Pb2HfTiO6 (space group P4/mmm), P4/mmm ordering, 33% unlike pairs / hybrid DFT (HSE06) / density ρ: 9.311 g/cc / mean NN distance: 2.137 Å
Ba2Ir5B4 (space group Fmmm) / DFT (r2SCAN) / unscreened free-electron (Drude) plasma energy: 3.22 eV / minimum Drude plasma frequency over polarization directions: 3.02 eV / energy of the lowest-lying plasmon: 13.47 eV / opaque-surface solar absorptance α_sol: 52 % / luminous transmittance T_lum for a 10 nm thin film: 29 % / hyperbolic bandwidth: 0.00 eV
cubic GaN(100)/PbPo(100) junction / r²SCAN+rVV10 / work of separation: 1.87 J/m2 / minimum distance across the interface d_min: 2.39 Å / interface dipole Δ: -0.57 eV
CdSbS2Cl (space group Pnma) / HSE06+D3 / calculated bandgap energy: 2.5 eV
Cu2CdGeSe2S2 (space group C2), F on Se's site, in the growth that favours it most / r²SCAN with HSE06 band edges / formation energy with the Fermi level at midgap: 1.22 eV
CaCuO2 (space group Cmcm) / DFT (r2SCAN) / cV(298 K): 0.603 J/g·K
MgRu2O6 (space group P42/mnm) / hybrid DFT (HSE06) / volume: 11 Å³ per atom
MgInGaS4 (space group I-4) / DFT (r2SCAN) / in-plane (ab) hole effective mass: 1.1 m_0 / m*h,∥c: 1.5 m_0
Ba2CoLiN (space group P4/mmm), at the lattice parameters of Ba2CoAgN / DFT (r2SCAN) / DOS near EF (about ±0.2 eV): 0.514 states/eV per atom / Hill shear modulus: 26.94 GPa / Young's modulus (Voigt–Reuss–Hill average): 68.81 GPa / elastic stiffness coefficient c11: 93.72 GPa / elastic stiffness coefficient c12: 14.21 GPa / elastic stiffness coefficient c13: 16.22 GPa
BaIn3Ge2 (space group C2/m) / DFT (r2SCAN) / orbital-resolved DOS at EF for Ba 5d (eV⁻¹ per Ba atom): 0.24 / orbital-resolved DOS at EF for In 5s (eV⁻¹ per In atom): 0.074 / orbital-resolved DOS at EF for In 5p (eV⁻¹ per In atom): 0.18 / orbital-resolved DOS at EF for Ge 4s (eV⁻¹ per Ge atom): 0.037 / orbital-resolved DOS at EF for Ge 4p (eV⁻¹ per Ge atom): 0.26
Sb2AsSe2 (space group C2/m) / r²SCAN with spin–orbit coupling (remark: The undoped crystal's own electrons and holes change the coefficient by 10 μV/K or more up to 10¹⁹ per cm³ at 300 K, up to 10¹⁹ at 600 K and up to 10²⁰ at 900 K, and the second set's often at heavier doping and lower temperature too. Those values, of which some even have their sign reversed, hang on the gap, and on giving electrons and holes the same relaxation time. r2SCAN usually makes a gap too narrow. HSE06 gives these bands a gap of 0.29 eV) / thermoelectric power of the undoped crystal along its least conducting principal axis at 300 K: 119 μV/K / thermoelectric power of the undoped crystal along its least conducting principal axis at 600 K: 164 μV/K / thermoelectric power of the undoped crystal along its least conducting principal axis at 900 K: 191 μV/K
NbW4Mo (space group P3m1), neutral Mo-site vacancy, 36-atom supercell / DFT (PBEsol) / DOS near EF (about ±0.4 eV): 0.526 states/eV per atom
Pt6Cu2B (space group Fm-3m) / DFT (r2SCAN) (remark: metallic, and in good metals electrons carry most of the heat) / B/G: 5.36 / longitudinal wave velocity: 4.07 km s⁻¹ / S-wave velocity VS: 1.57 km s⁻¹ / mean sound speed: 1.78 km s⁻¹ / T_Debye: 220 K / κph,min: 0.69 W/(m K)
Li8SnPbO8 (space group Amm2) / G0W0+BSE / lowest direct exciton binding energy: 1.139 eV / E_opt (first bright exciton): 3.679 eV / BSE refractive index at 589 nm: 1.845
Mg2CdO3 (space group P-3m1), O vacancy, site 2d at 1/3 2/3 0.81 / r²SCAN with HSE06 band edges (remark: further charges may be stable) / spectral width of the emission at T = 300 K (h⁺ capture, initial q = +1): 0.54 eV
Ruddlesden-Popper Ba2PbO4 / hybrid DFT (HSE06) / calculated smallest direct band-gap energy Eg,dir: 3.11 eV / calculated fundamental gap including spin–orbit effects: 2.42 eV / calculated smallest direct gap including spin–orbit coupling (SOC): 3.10 eV [lab value: band gap = 1.45 eV (powder, diffuse reflectance)]
CsMnS3 (space group P-1) / r²SCAN+rVV10 (remark: without LO-TO splitting) / highest phonon wavenumber at q = 0 (without LO–TO splitting): 457 1/cm
ZnCN2 (space group I-42d), N-site vacancy / hybrid DFT (HSE06) / 0–0 transition energy for hole capture starting from charge state 0: 3.31 eV / Franck–Condon shift for hole capture at charge 0: 1.13 eV / mean energy of the phonons coupled to hole capture by a centre of charge 0: 125 meV / classical barrier ΔEb for non-radiative hole capture in the 0 charge state: 1.05 eV / PL band maximum ħω_max for radiative capture of a VBM hole in charge state 0: 2.18 eV / spectral width of the emission at T = 300 K (h⁺ capture, initial q = 0): 0.89 eV
Sr2Pd3CuBi4 (space group P-4m2), -1.6% uniaxial deformation along [100] / DFT (PBEsol) / DOS near EF (about ±0.2 eV): 0.446 states/eV per atom / σ (uniaxial, tension positive): -0.499 GPa
MgPbGeO4 (space group Pmc21) / hybrid DFT (HSE06) / lowest optical phonon frequency at Γ (imaginary shown as negative): 66.73 1/cm
WSeS on Mo0.5W0.5S2 / r²SCAN+rVV10 with HSE06 band edges (remark: this method failed a lab check: barrier for holes) / VBM of Mo0.5W0.5S2 relative to WSeS: -0.145 eV
Cu3MgFe2O8 (space group R-3m) / r²SCAN+U (remark: metallic, and in good metals electrons carry most of the heat) / B/G: 3.11 / longitudinal wave velocity: 7.13 km s⁻¹ / S-wave velocity VS: 3.38 km s⁻¹ / mean sound speed: 3.81 km s⁻¹ / T_Debye: 523 K / κph,min: 1.6 W/(m K)
Zn7S6Se (space group R3m), neutral S-site vacancy (site 4 of 6), 42-atom supercell / hybrid DFT (HSE06) / mean outward displacement of first-shell atoms from the defect site: -0.237 Å / greatest distance moved by any host atom: 0.516 Å
LaMgAuP2 (space group P3m1) / r²SCAN shifted to the HSE06 gap / long-wavelength refractive index: 3.57 / electronic dielectric constant: 12.7 / refractive index at 589 nm: 4.80 / birefringence Δn at long wavelengths: 0.086 / refractive-index anisotropy at 589 nm: 0.665 / direct absorption onset at α = 1 μm⁻¹: 1.52 eV